First-principles data

According to HSE06, tetragonal ordered In₀.₅Al₀.₅Sb in P4̄m2 has a calculated minimum direct band gap of 1.150 eV. At the N12-SX level, tetragonal AuCuBi₂O₂S₂ in P4̄m2 (fixed AgCuBi₂O₂S₂ cell) shows a calculated minimum direct band gap of 1.323 eV and a 50th-percentile optical transition energy of 5.009 eV. At the MVS level, an atomically thin sheet of monoclinic MgSn₃O₄ in C2/m (1L) shows a calculated minimum direct band gap of 2.791 eV. At the r2SCAN level, tetragonal Mg₃BN₃ in P4/mmm (+2% [001] uniaxial strain) shows a calculated minimum direct band gap of 1.015 eV. At the r2SCAN0 level, CdAl4As4S in R3m (+0.5% biaxial strain in the (10-10) plane) shows a calculated minimum direct band gap of 3.253 eV. According to r2SCAN+D3(BJ), monoclinic C₆H₄Br₂O₂Te in Pc has a calculated minimum direct band gap of 2.450 eV. According to PBEsol, rhombohedral YAlO₃ in R3̄c (+2.4% (0001) biaxial strain) has a calculated minimum direct band gap of 4.656 eV. According to PBEsol, orthorhombic Y₃GaO₆ in Cmc2₁ (+2.4% strain along [100], no Poisson relaxation) has a calculated minimum direct band gap of 3.674 eV. When unstrained Y3GaO6 (Cmc21) is measured, the band gap is 5.49 eV (powder, UV-visible absorption). At the r2SCAN+D3(BJ)-ATM level, Fr5CuO2Te in P4/mmm shows a calculated minimum direct band gap of 0.549 eV. According to DSH, orthorhombic CBr₂Se₄ in Pna2₁ (-0.75% [010] uniaxial strain) has a calculated minimum direct band gap of 3.085 eV. According to HSE06, trigonal SnSi₂ in P3m1 (+2.4% (0001) biaxial strain) has a calculated minimum direct band gap of 0.481 eV. According to DD-RSH-CAM, rhombohedral K₂PbGeBr₆ in R3 (pressure: 3 GPa) has a calculated minimum direct band gap of 2.993 eV.